DFT results

formula & symmetry & system & measured & theory & remark & result \\
\hline
Gd$_{2}$Ga$_{3}$Ge & P$\bar{6}$m2 & - & - & r²SCAN & - & E$_{f}$ -0.7 eV atom⁻¹ \\
BN & P-6m2 & sheet, 1 layer & - & rVV10 & - & cleaving energy 0.4 J/m² \\
NbI$_{3}$Cl$_{2}$ & Imm2 & - & - & r2SCAN+rVV10, an upper bound & - & potential well depth ΔE of the polar state 79.0 meV atom⁻¹; polarisation reversal barrier 79.0 meV atom⁻¹ \\
Y$_{2}$GeO$_{5}$ (yttrium oxyorthogermanate) & C2/c & - & - & r²SCAN & - & ion-clamped dielectric constant 3.46; min ω$_{opt}$(Γ) 62 cm^-1; highest zone-centre vibrational frequency including the LO shift 860 cm^-1; average frequency of the IR-active modes 196 cm^-1 \\
Ni2TiTe2 & P-3m1 & - & - & GGA-PBE & - & mean atomic volume 22 Å^3/atom \\
CuTe2I & P21/c & - & - & r2SCAN+rVV10 & - & m*$_{DOS}$,e 1.48 mₑ; electron effective mass in the lightest direction 0.72 mₑ; heaviest principal electron mass 3.52 mₑ; energy separation to the next conduction band at the CBM 0.55 eV; m*$_{DOS}$,h 5.31 mₑ; hole effective mass in the lightest direction 1.09 mₑ \\
C & Fd-3m & at 3 GPa & C (cubic, Fd-3m) at ambient pressure: C44 576 GPa (single crystal); C (diamond, Fd-3m) at ambient pressure: shear modulus 535 GPa (Voigt-Reuss-Hill average), Young's modulus 1000 GPa (298 K), C11 1076 GPa (single crystal, 293 K, ultrasonic), C12 124 GPa (single crystal, 298 K) & GGA-PBE & - & G$_{H}$ 526.5 GPa; aggregate Young's modulus Y (VRH) 1132 GPa; c$_{11}$ 1067 GPa; c$_{12}$ 132.8 GPa; c$_{44}$ 570.2 GPa \\
CaPd$_{3}$ & R$\bar{3}$m & - & - & r²SCAN & - & crystal density 8.16 g/cm^3; E$_{compound}$ − E$_{competing}$ phases -12 meV atom⁻¹; energy of cohesion 4.17 eV atom⁻¹; electronic DOS g(E$_{F}$) 0.74 per eV per atom \\
BaRhN & P4/mmm & - & - & PBE+D3 & - & transport spin polarisation P$_{t}$ (negative for minority spin) 0.0 %; difference between the maximum and minimum plasma frequencies 7.56 eV \\
Nb$_{2}$AsP & Imm2 & - & - & SevenNet-0 (machine-learned potential) & - & mean atomic volume 17 Å^3/atom \\
NaBrCl$_{4}$ & I4/mcm & - & - & r²SCAN & - & magnetic moment per atom 0.0 μB per atom \\
YCuSn & P63mc & - & - & PBEsol, harmonic & - & lowest Γ-point optical phonon frequency (PBEsol, negative if imaginary) 103 cm^-1; highest zone-centre vibrational frequency in PBEsol neglecting LO–TO splitting 196 cm^-1; PBEsol-calculated frequency of the lowest-lying cell-doubling phonon (negative for an unstable mode) 67 cm^-1; GGA-PBEsol frequency of the leading phonon instability (negative, 0 if absent) 0 cm^-1; maximum lattice vibrational frequency at the PBEsol level 206 cm^-1; mean vibrational frequency calculated with the PBEsol functional 137 cm^-1 \\
InGeS$_{3}$ & R$\bar{3}$ & - & - & r2SCAN+rVV10, averaged at 300 K & - & mean hole effective mass m$_{h}$* 0.95 mₑ \\
BAs (boron monoarsenide) & P$\bar{6}$m2 & - & BAs (F-43m): density 5.22 g/cm³ & rev-vdW-DF2 & - & crystal density 3.837 g/cm^3; mean nearest-neighbour distance 1.958 Å; cell parameter a 3.392 Å; average distance from the As site to its 3 nearest neighbors 1.958 Å \\
ScPt$_{2}$Sn$_{2}$ & P2$_{1}$/m & - & - & r²SCAN & - & magnetic moment per atom 0.0 μB per atom \\
Cs$_{2}$AgLaCl$_{6}$ & Fm$\bar{3}$m & - & - & r²SCAN & - & crystal density 3.64 g/cm^3; E$_{compound}$ − E$_{competing}$ phases 18 meV atom⁻¹; energy of cohesion 3.77 eV atom⁻¹ \\
NaHg$_{2}$AlBr$_{6}$ & P1 & - & - & mBJ & - & theoretical E$_{g}$^dir − E$_{g}$ (mBJ) 0.00 eV \\
2H-aluminium nitride & - & - & band gap 6.1 eV (wurtzite, 0 K) & GW (G0W0@PBE) & - & theoretical E$_{g}$ 5.8 eV \\
D022 TiAl3 & I4/mmm & -0.8% uniaxial strain along [001] & - & LDA & without LO-TO splitting & highest Γ-point phonon frequency 357 cm^-1 \\
InGaSeTe & P3m1 & sheet, 4 layers & - & SevenNet-0+D3(BJ) (machine-learned potential) & - & cleaving energy 0.4 J/m² \\
stishovite (silicon(IV) oxide) & P4$_{2}$/mnm & uniaxially strained by +1% along [110] & unstrained SiO2 (P42/mnm): optical gap 8.75 eV (single crystal, 290 K, optical absorption threshold) & GW (G0W0@PBE) & - & theoretical E$_{g}$ 8.1 eV \\
full-Heusler LiPd$_{2}$Ge & - & uniaxially strained by -3% along [001] & - & GGA-PBE & doubtful & strain-induced change in total energy 0.105 meV atom⁻¹ \\
FeCrVO7 & P-1 & - & - & r2SCAN+U & - & interstitial lithium storage capacity 97 mAh/g; V$_{avg}$ for Li intercalation 3.29 V \\
LiCrSiO$_{4}$ & Imma & - & - & r2SCAN+U & - & highest magnetic moment on any atom 2.42 μB; spontaneous magnetization 0.00 T; magnetic energy difference ΔE = E$_{other}$ − E$_{FM}$ (lowest-energy other order) -16 meV per magnetic atom \\
CaZn2Sb2 & P-3m1 & at 6 GPa & CaZn2Sb2 (trigonal CaAl2Si2 type, P-3m1) at ambient pressure: a = 4.434, c = 7.449 Å (173 K, single crystal x-ray diffraction) & r²SCAN & - & cell parameter a 4.323 Å; length of lattice vector c 7.167 Å; crystal density 5.933 g/cm^3; mean nearest-neighbour distance 2.719 Å; min. Ca–1NN distance 3.086 Å; maximum first-shell Ca–neighbour separation r$_{max}$ 3.086 Å \\
CaSnS2 & Pmmn & - & - & vdW-DF-cx & - & crystal density 3.92 g/cm^3 \\
MgZn2-type YRe$_{2}$ & - & - & - & r²SCAN & - & crystal density 13.75 g/cm^3; E$_{compound}$ − E$_{competing}$ phases -174 meV atom⁻¹; energy of cohesion 6.63 eV atom⁻¹; electronic DOS g(E$_{F}$) 0.71 per eV per atom \\
TiNb2Ni4Pt3 & Cm & - & - & r²SCAN & - & crystal density 12.63 g/cm^3; energy of cohesion 5.88 eV atom⁻¹; electronic DOS g(E$_{F}$) 0.45 per eV per atom \\
KO$_{3}$Cl phase II & - & - & KO3Cl (P21/m): volume 17.05 Å³/atom (diffraction) & LDA & - & mean atomic volume 15 Å^3/atom \\
NiAs-type PtSb & - & - & - & r²SCAN & - & c$_{13}$ 102.2 GPa; c$_{33}$ 242.3 GPa; c$_{44}$ 27.25 GPa; Drude ħω_p (rms average over x, y and z) 6.485 eV; intraband plasma frequency ω$_{p}$ (E ∥ ab) 6.524 eV; Drude plasma frequency for light polarized along c 6.406 eV \\
NaInSe$_{2}$ & I4/mcm & - & - & GGA-PBEsol & - & frequency of the lowest Γ-point optical mode (negative values denote imaginary frequencies) 57.47 cm^-1 \\
IrPtAl$_{2}$ & P4/mmm & - & - & GGA-PBEsol & - & frequency of the lowest Γ-point optical mode (negative values denote imaginary frequencies) 61.14 cm^-1 \\